jarandolite (B$_{3}$CaH$_{3}$O$_{7}$) | DFT (r2SCAN) | K$_{0}$ 70 GPa
In$_{3}$IrMg$_{3}$ [P6$_{3}$/mmc] | DFT (r2SCAN) | K$_{0}$ 54 GPa
YPO4 [Cmcm] | DFT (r2SCAN) | K$_{0}$ 75 GPa [observed: YPO4 (zircon, I41/amd): bulk modulus = 132 GPa (ultrasound)]
AsCa$_{3}$Sb [Pmmn] | r²SCAN+rVV10 | K$_{0}$ 43 GPa
AgBiCsRb [Ama2] | DFT (PBEsol) | K$_{0}$ 14 GPa
BaGa [R$\bar{3}$m] | r²SCAN+rVV10 | K$_{0}$ 20 GPa
C$_{2}$TaV$_{2}$ [C2/c], lattice fixed to that of Zr$_{2}$TaC$_{2}$ | DFT (PBEsol) | K$_{0}$ 33 GPa
Mg$_{4}$PdPtSi$_{2}$ [P$\bar{6}$m2] | DFT (r2SCAN) | K$_{0}$ 99 GPa
Ag3SnSe4 [I-42m] | r²SCAN+rVV10 | K$_{0}$ 55 GPa
Ga$_{2}$Te$_{6}$Zn$_{3}$ [C2] | r²SCAN+rVV10 | K$_{0}$ 41 GPa
AgAl$_{6}$Ca [P4/mmm] | DFT (r2SCAN) | K$_{0}$ 72 GPa
LiMgCr6GaC3 [P312] | DFT (r2SCAN) | K$_{0}$ 106 GPa
Os$_{3}$Ti$_{4}$ [I4/mmm] | DFT (r2SCAN) | K$_{0}$ 228 GPa
SrHg5 [P6/mmm] | DFT (r2SCAN) | K$_{0}$ 32 GPa
In2TeSe [P-6m2] | r²SCAN+rVV10 | K$_{0}$ 25 GPa
CaIr [P63/mmc] | DFT (r2SCAN) | K$_{0}$ 85 GPa